{"formula": "La3Pd2", "sg": "R-3", "xc": "PBEsol", "density of states N(E) averaged over approximately E_F ± 0.4 eV [states/eV per atom]": 1.044}
{"formula": "NbSbO4", "sg": "Pna2_1", "xc": "r2SCAN+rVV10", "crystal density [g cm⁻³]": 5.77, "energy relative to competing phases [meV per atom]": -36, "cohesive energy [eV/atom]": 5.84, "experimental value": "density = 5.68 g/cm³ (stibiocolumbite, calculated from unit cell, X-ray)"}
{"formula": "Na4Br3F", "sg": "Pm-3m", "xc": "r²SCAN", "remark": "doubtful: it includes the strain energy of another functional's geometry", "excess enthalpy over a mechanical mixture of Fm-3m NaF and Fm-3m NaBr [meV per atom]": 138.6}
{"formula": "LiIrGa2", "sg": "Fm-3m", "xc": "PBEsol", "cell volume per atom [Å3/atom]": 13.6, "experimental value": "volume = 13.53 Å³/atom (diffraction)"}
{"formula": "Mn2CoH5", "sg": "I4mm", "xc": "r2SCAN+rVV10", "crystal density [g cm⁻³]": 4.94, "cohesive energy [eV/atom]": 3.06, "DOS(E_F) [per eV per atom]": 0.01}
{"formula": "RhSe", "sg": "P6_3/mmc", "xc": "r²SCAN", "bulk modulus B_0 [GPa]": 151}
{"formula": "Ca2GeSiN4", "sg": "Pbca", "xc": "r²SCAN", "cell volume per atom [Å3/atom]": 12.7}
{"formula": "Nb2Ni3Ga", "sg": "P6_3/mmc", "xc": "PBE", "magnetic moment [Bohr magnetons per atom]": 0.00}
{"formula": "(11-20) CsRbF2 surface", "sg": "R-3m", "case": "8.4 Å thick layer", "xc": "PBE", "γ_surf [J m⁻²]": 0.25}
{"formula": "Ba2PtIrN2", "sg": "Pmmm", "xc": "phonons alone in r2SCAN, at 300 K", "electronic mean free path ℓ at T = 300 K calculated with r²SCAN [nm]": 33.7}
{"formula": "InAs doped to 10^18.85 cm⁻³ with zinc and grown at 900 °C with the anion chemical potential a fraction 0.54 of the way from the anion-poor to the anion-rich limit", "xc": "VASP (PBEsol)", "common logarithm of the number of holes per cubic centimeter": 18.88, "acceptor ionization energy E_A [eV]": 0.0153, "chemical-potential supersaturation [eV]": -0.853}
{"formula": "zinc-blende AlAs", "sg": "F-43m", "case": "(110) in-plane biaxial strain of +0.75%", "xc": "GW (G0W0@LDA)", "computed E_g [eV]": 1.83, "experimental value": "unstrained AlAs (F-43m): band gap = 2.2 eV (298 K)"}